| crystal | symmetry | case | method | remark | maximum zone-center phonon frequency (no LO-TO splitting) [cm^-1] | observed |
|---|---|---|---|---|---|---|
| δ-NbNi3 | - | +1.6% biaxial (010) strain at constant perpendicular cell length | DFT (PBEsol) | without LO-TO splitting | 256 | - |
| BeS4TeZn4 | R3m | - | PET-OMAD-S (machine-learned potential) | without LO-TO splitting | 578 | - |
| CuCo2Sn2 | Pmma | - | PET-OMat-S (machine-learned potential) | without LO-TO splitting | 275 | - |
| CaFe2O4-type BaLa2O4 | - | - | DFT (r2SCAN) | without LO-TO splitting | 538 | - |
| LaLi3Te3 | R-3 | - | r2SCAN+rVV10 | without LO-TO splitting | 332 | - |
| TiMnPt2 | P4/mmm | - | PET-OMat-S (machine-learned potential) | without LO-TO splitting | 238 | - |
| Cu2MgSeSnTe3 | Cm | - | DFT (r2SCAN) | without LO-TO splitting | 279 | - |
| GaGePt2Sr2 | P4mm | - | DFT (PBEsol) | without LO-TO splitting | 182 | - |
| Mg4N6NbTa | Cm | - | DFT (r2SCAN) | without LO-TO splitting | 852 | - |
| Cs2LiAlCl6 | Fm-3m | +2.25% biaxial strain in the (111) plane | vdW-DF-cx | without LO-TO splitting | 343 | - |
| C10H12Nd2O14 | P-1 | - | r2SCAN+rVV10 | without LO-TO splitting | 3463 | - |
| Pb2S5Te2Zn5 | R3m | - | DFT (r2SCAN) | without LO-TO splitting | 326 | - |
| As2HKO6 | P2_1/c | - | DFT (r2SCAN) | without LO-TO splitting | 3225 | - |
| cubic strontium ferrate(IV) | - | ε_biax = -3% in the (110) plane | SevenNet-0 (machine-learned potential) | without LO-TO splitting | 534 | unstrained SrFeO3 (cubic perovskite, Pm-3m): highest zone-centre phonon = 559 cm⁻¹ (300 K, far-infrared ellipsometry) |
| rhenium(III) bromide | R-3m | - | r2SCAN+rVV10 | without LO-TO splitting | 277 | - |
| AsIn4P3 | Amm2 | - | r2SCAN+rVV10 | without LO-TO splitting | 326 | - |